Calculated properties

dhcp Al; r2SCAN; nearest neighbours (Al–Al): 2.82 Å
Sr2Pd2Ga (#43); r2SCAN; resistivity times mean free path along worst axis: 41.2 ×10⁻¹⁶ Ω m²
C3H6N2O (#88); r2SCAN+rVV10; quadrupole coupling size (N): 4.32 MHz; highest NQR line (N): 3.51 MHz
KPd2Sb2 (#12); r2SCAN+rVV10; field gradient Vzz (K): -1.48 ×10²¹ V/m²; field gradient's asymmetry (K): 0.63; quadrupole coupling size (K): 2.16 MHz; highest NQR line (K): 1.15 MHz; field gradient Vzz (Pd): 4.25 ×10²¹ V/m²; field gradient's asymmetry (Pd): 0.83
HfTiS2Se2 (#164), +1% equibiaxial strain in (0001); r2SCAN+D3(BJ); lattice constant a: 3.620 Å; lattice constant c: 11.79 Å; density: 5.566 g/cm³; mean distance to the nearest neighbour: 2.553 Å; shortest distance from Hf to its first shell of neighbours: 2.636 Å; longest distance from Hf to its first shell of neighbours: 2.636 Å
Sr6CaHf(BO3)6 (#148), p-type carriers; HSE06 + SOC (remark: The holes are so heavy that they may hop rather than move in bands, which the calculation assumes); Seebeck coefficient at 300 K (doping 1e+18 per cm³): 766 μV/K; Seebeck coefficient at 300 K (doping 1e+19 per cm³): 568 μV/K; Seebeck coefficient at 300 K (doping 1e+20 per cm³): 369 μV/K; Seebeck coefficient at 300 K (doping 1e+21 per cm³): 164 μV/K
C14H34B18CoOS4 (P1); HSE06; computed least direct gap: 2.18 eV
glassy La2Si2O7, Va_Si defect, mean over sites, Fermi level at the valence band's top, against Si; r2SCAN (remark: the same calculation in HSE06 failed its lab check; a learned potential made the glass); formation energy (charge -2): 12.97 eV; formation energy (charge -3): 15.23 eV; formation energy (charge -4): 16.78 eV
La3WO6Cl3 (P63/m), at 300 K; r2SCAN; median speed (heat carriers along the worst direction): 1.9 km/s; median lifetime (heat carriers along the worst direction): 12 ps
Na3USn2S6 (C2/m); r2SCAN shifted to the HSE06 gap; refractive index at 589 nm (perpendicular to the ab plane): 2.59; refractive index at 589 nm (at 42° from a): 3.26; refractive index at 589 nm (at 42° from b): 3.34
Cr4PtPd2Ni3 (P4mm); MACE-MPA-0 (machine-learned potential) (remark: not the ground state); elastic constant C44: 119.2 GPa; Poisson's ratio (Hill average): 0.274; longitudinal speed of sound in a polycrystal: 5.199 km/s; transverse speed of sound in a polycrystal: 2.899 km/s; elastic Debye temperature: 408.1 K
HgCdTe2 (601) (#55); r2SCAN; surface energy: 0.17 J/m2
IrO2(100)/NaO(10-10) junction; r2SCAN+rVV10; shortest distance across: 1.94 Å; interface dipole: 3.90 eV
RbFeBr3 (#15); r2SCAN+U+rVV10; electron effective mass: 6.20 m_e
C24H24CuN6O8S2 (#2); r2SCAN+rVV10; shear modulus: 11.8 GPa; Young's modulus: 31.0 GPa; Poisson ratio: 0.32; density: 1.86 g/cm³; hydrostatic bulk modulus: 21.4 GPa; universal anisotropy index: 7.2
Sc3S2 (#166); r2SCAN; bulk modulus: 87 GPa
LaNiZn (P4/nmm), on the lattice of LaNiAl; WC; density of states within about 0.2 eV of the Fermi level: 1.065 states/eV per atom
TiMoIr6 (P4/mmm); r2SCAN; states at the Fermi level per eV per atom of its element (Ti 3d): 0.20; states at the Fermi level per eV per atom of its element (Mo 4d): 0.27; states at the Fermi level per eV per atom of its element (Ir 5d): 0.31
Ba2YPdO6 (#225); r2SCAN; highest NQR line (O): 1.86 MHz
BaPdGa6 (P4/mmm); PBEsol (remark: doubtful); density of states within about 0.2 eV of the Fermi level: 0.336 states/eV per atom
2H delafossite YCuO2, +2.4% biaxial (10-10) strain at constant perpendicular cell length; PBEsol (remark: doubtful); hole mass (harmonic mean over directions): 4.500 m_e
SnO(SO4) (#15), electrons as charge carriers; HSE06 + SOC; highest power factor over relaxation time (300 K): 3.3 ×10¹⁰ W/(m K² s); highest power factor over relaxation time (600 K): 9.0 ×10¹⁰ W/(m K² s); highest power factor over relaxation time (900 K): 16 ×10¹⁰ W/(m K² s)
PbHfO3 (R-3); r2SCAN; volume: 17.4 Å³/atom [observed: PbHfO3 (Pbam): volume 14.10 Å³/atom (100 K, diffraction)]
Cs2CuCl4 (Pnma); PBE+D3; computed least direct gap: 0.52 eV